DFT results

A (11-20) slab of Cu6Al (R-3m) (5.2 Å thick) was studied in DFT-HSE06 (remark: doubtful: it includes the strain energy of another functional's geometry), where its surface energy equals 1.39 J/m².
beta-manganese monosulfide (F-43m) was studied in BLYP, where its volume per atom equals 21.7 Å³/atom. In experiments on MnS (F-43m), the volume is 21.95 Å³/atom (diffraction).
Within DFT-PBEsol, Sn2Zn2SeTe3 (P3m1) is found to have a volume per atom of 33.3 Å³/atom.
NaCeP2Se6 (P21/c) was studied in rVV10, where its enthalpy of formation equals -0.74 eV per atom.
Y3PdO6 (R-3) was studied in DFT-r2SCAN, where its electron effective mass mn* (density of states) equals 21 m₀, its NC (300 K) equals 2.5e+21 cm⁻³, its energy of the next same-spin conduction band above the lowest conduction band equals 0.00 eV, its hole density-of-states effective mass equals 23 m₀, its valence band effective density of states Nv at 300 K equals 2.8e+21 cm⁻³ and its ΔE to next VB (same spin) equals 0.00 eV.
Within DFT-HSE06, NiAg8 (I4/mmm) is found to have an enthalpy of formation of 0.10 eV per atom.
tetragonal CuAlS2(101) covered by trigonal SrMg2N2(0001) was studied in r2SCAN+rVV10, where its work of separation equals 1.38 J/m², its smallest cross-interface atomic separation equals 1.79 angstrom and its interface dipole Δ equals -2.57 eV.
TiOCl (Pmmn) was studied in r2SCAN+U+rVV10 and HSE06, where its highest longitudinal-optic (LO) polar mode frequency equals 781 1/cm.
Within DFT-r2SCAN, La3Cu2 (P4/mbm) is found to have a width of the photon-energy range with hyperbolic dispersion of 0.00 eV and a ⟨ε2^inter⟩ (800–2500 nm) of 59.
Au6P3Te2Se (Cm) was studied in DFT-PBEsol, where its volume per atom equals 19.9 Å³/atom.
Within DFT-r2SCAN, K3Si(NO3)F6 (P63/mmc) is found to have a Raman shift of the strongest line of 171 1/cm, a % of total integrated Raman intensity in the dominant peak of 51, a Raman efficiency (strongest line) of 45 ×10⁻⁹ per cm per sr, a total Raman scattering efficiency S of 87 ×10⁻⁹ per cm per sr and an average electronic permittivity εel of 2.04.
FeCoIrGa (F-43m) was studied in DFT-r2SCAN, where its optical dielectric constant (real part, 633 nm) equals 16 and its imaginary dielectric function ε2(633 nm) equals 31.
Within DFT-r2SCAN, Ba2CaAg2 (P4/mbm) is found to have an absorption cross section per particle volume (C_abs/V) for a small sphere immersed in water, 400 to 700 nm of 39 μm²/μm³ and an absorption cross section per particle volume (C_abs/V) for a small sphere immersed in water, 700 to 1350 nm of 6.8 μm²/μm³.
Within DFT-r2SCAN, RbCuScF6 (P312) is found to have a spin polarization near the Fermi level of -100 % and a largest local spin magnetic moment μ_spin of 0.781 Bohr magnetons.
Within DFT-PBEsol, B2NAs (P-4m2) (+1.6% uniaxial strain parallel to [001]) is found to have a lowest zone-centre optic mode frequency (negative when imaginary) of 307.9 1/cm.
Within rVV10, NiAlF6 (C2/m) (lattice parameters set to PtAlF6 values) is found to have a largest local spin magnetic moment μ_spin of 0.871 Bohr magnetons.
SrMg2Al2N4 (Cm) (T/K = 300) was studied in DFT-r2SCAN, where its median mean free path (MFP) of heat-conducting phonons equals 38 nm, its median phonon group velocity (heat-carrying modes) equals 3.9 km s⁻¹ and its median phonon scattering time for heat-carrying modes equals 11 ps.
Within r2SCAN+U+rVV10, Cs2MnI5 (P4/mmm) is found to have a magnetic polarization J of 0.13 T and a degree of spin polarisation at the Fermi energy of 62 %.
CmIO5 (C2/c) was studied in DFT-HSE06, where its calculated energy gap equals 2.85 eV.
Within r2SCAN+rVV10, tetragonal HgCdTe2(001) [zincblende (100)] covered by cubic Xe(100) is found to have a work of separation of 0.13 J/m², a smallest cross-interface atomic separation of 4.09 angstrom and an interface dipole Δ of -0.10 eV.
Rb2ZnO2 (Ibam) was studied in DFT-r2SCAN, where its ΔE_hull equals 8 meV/atom, its E_coh per atom equals 3.15 eV per atom and its calculated density equals 4.73 g cm⁻³.
Within HSE06+D3, HfSe3 (hafnium triselenide) (Cmcm) is found to have a volume per atom of 24.0 Å³/atom.
SrIr3Cu2 (P6/mmm) was studied in DFT-r2SCAN, where its ε2^inter(3 eV) equals 13 and its ε2^inter(5 eV) equals 5.5.
Within DFT-r2SCAN, Ti3NiPd3As4 (Pm) is found to have a density of states at the Fermi level of 0.18 per eV per atom.